Compound	Symmetry	System	Method	Remark	Result	measured
Sn$_{2}$Ni$_{2}$NbSc	No. 160	n-type carriers	r2SCAN + spin-orbit coupling	The undoped crystal's own electrons and holes change the coefficient by 10 μV/K or more up to 10¹⁹ per cm³ at 600 K and up to 10²⁰ at 900 K, and the second set's often at heavier doping and lower temperature too. Those values hang on the gap, and on giving electrons and holes the same relaxation time. HSE06 gives these bands a gap of 0.60 eV	600 K Seebeck coefficient when doped to 1e+18 carriers per cubic centimeter -285 μV K⁻¹; 600 K Seebeck coefficient when doped to 1e+19 carriers per cubic centimeter -468 μV K⁻¹; 600 K Seebeck coefficient when doped to 1e+20 carriers per cubic centimeter -306 μV K⁻¹; 600 K Seebeck coefficient when doped to 1e+21 carriers per cubic centimeter -123 μV K⁻¹	-
InPtSi	No. 216	-	vdW-DF-cx	-	calculated electronic band gap 0.00 eV	-
SnPdNiY	No. 216	-	r2SCAN	-	Sn 5s orbital occupancy per atom 1.3; occupied Sn 5s band centre relative to E$_{F}$ -8.12 eV; Sn 5p orbital occupancy per atom 3.0; occupied Sn 5p band centre relative to E$_{F}$ -3.22 eV	-
V$_{2}$Nb$_{3}$N$_{5}$	No. 187	-	PBEsol+DMFT	-	largest long-lived d-shell local moment in the paramagnetic state 0.064 μ_B; maximum instantaneous local moment of a d shell 1.681 μ_B	-
AmLaS$_{3}$	No. 62	-	r2SCAN	-	calculated full band gap of the gapped spin channel 1.48 eV	-
Mg2C3	Pnnm	-	r2SCAN	-	bulk modulus B 96 GPa	Mg2C3 (C2/m): bulk modulus = 103 GPa (powder, X-ray diffraction in a diamond anvil cell)
amorphous Zn31Al30In26Ga13 oxide	-	-	r2SCAN+rVV10	a learned potential made the glass; this method failed its lab check; its conductivities tend to be low	Allen-Feldman thermal conductivity at 600 K 0.919 W/(m·K)	-
film of zirconium diselenide (0001) [P$\bar{3}$m1] on bismuth vanadate (110) [C2/c]	-	-	r2SCAN+rVV10 with HSE06 band edges	-	band offset VBM(film) − VBM(substrate) 0.587 eV; band offset CBM(film) − CBM(substrate) -1.71 eV	-
TiHfC	No. 12	-	r2SCAN	-	bulk modulus B 138 GPa	-
La2SiO5	C2/c	P on Si's site, site 8f at 0.17 0.4 0.56, in the growth that favours it most	r2SCAN with HSE06 band edges	further charges may be stable	ΔE$_{f}$(q = +1) with the Fermi energy at the VBM -3.44 eV; ΔE$_{f}$(q = -1) with the Fermi energy at the VBM 6.10 eV	-
CdSiN$_{2}$	No. 122	-	r2SCAN	-	Fröhlich coupling constant α for electrons 0.774; polaron binding energy for electrons 58 meV; polaron mass for electrons 0.37 m_0; α$_{h}$ 1.42; hole polaron stabilization energy 107 meV; hole effective mass including the polaron correction 1.4 m_0	-
NpBC	No. 63	-	r2SCAN	-	cell volume per atom 12.6 Å³/atom	-
Zr2Ag3	P4/nmm	-1% biaxial strain in the (100) plane	PBEsol	-	cell volume per atom 18.7 Å³/atom	-
FeLa$_{3}$	No. 2	-	r2SCAN	-	La 5d partial density of states at the Fermi level per eV per La atom 0.71; La 4f partial density of states at the Fermi level per eV per La atom 0.067; Fe 3d partial density of states at the Fermi level per eV per Fe atom 0.40	-
barium zincate (BaZnO$_{2}$)	No. 33	-	r2SCAN	-	nearest-neighbour bond length d(Zn–O) 1.97 Å; nearest-neighbour bond length d(Ba–O) 2.52 Å	-
Sn$_{2}$Fr$_{3}$Br$_{9}$	No. 164	-	r2SCAN+rVV10	-	density of states at the Fermi level with spin-orbit coupling 0.02 per eV per atom	-
Sn$_{3}$InIr$_{2}$Ca$_{2}$	No. 8	193Ir Mössbauer spectroscopy	r2SCAN	-	average Mössbauer isomer shift (IS) referenced to iridium metal -0.06 mm/s	-
Ba2P2TeO9	P-1	-	r2SCAN	-	centre of the most intense infrared absorption band 816 cm⁻¹; maximum IR mode intensity 1331 km/mol; total integrated IR intensity 10508 km/mol; maximum polar LO phonon wavenumber 1173 cm⁻¹	-
Zn$_{2}$Au$_{2}$Pd	No. 166	at 6 gigapascals	r2SCAN	-	lowest ω$_{opt}$(Γ) (< 0 if imaginary) 100.8 cm⁻¹	-
Bi$_{4}$Pt$_{3}$PdBa$_{2}$	No. 115	-	r2SCAN+rVV10	-	bulk resistivity times mean free path along the axis where the product is largest 67.2 ×10⁻¹⁶ Ω m²	-
W2SeS3	P-6m2	-	r2SCAN+rVV10	-	energy above hull (E$_{hull}$) 10 meV per atom; energy of cohesion 5.62 eV atom⁻¹; crystal density 8.03 g cm⁻³; ΔH$_{f}$ (incl. SOC) -0.807 eV atom⁻¹	-
C11H20PPd	P-1	-	r2SCAN+rVV10	-	principal component of the electric field gradient at the phosphorus site -7.72 ×10²¹ V/m²; asymmetry parameter η of the P EFG tensor 0.14	-
GaPt$_{5}$Mg	No. 123	-	r2SCAN	-	plasma energy 5.63 eV; Fermi velocity v$_{F}$ (rms) 4.96 ×10⁵ m/s; product of electrical resistivity ρ and carrier mean free path λ 9.08 ×10⁻¹⁶ Ω m²; ħω_p,min 5.61 eV; ω$_{p}$,max 5.66 eV; product of bulk resistivity and mean free path (ρ$_{0λ}$) along the optimal axis 8.50 ×10⁻¹⁶ Ω m²	-
La$_{3}$BC$_{2}$Br$_{2}$	No. 62	-	r2SCAN	-	principal component of the electric field gradient at the boron site -2.43 ×10²¹ V/m²; asymmetry parameter η of the B EFG tensor 0.09; magnitude of the B quadrupole coupling constant 2.38 MHz; highest pure quadrupole resonance frequency of boron 1.19 MHz	-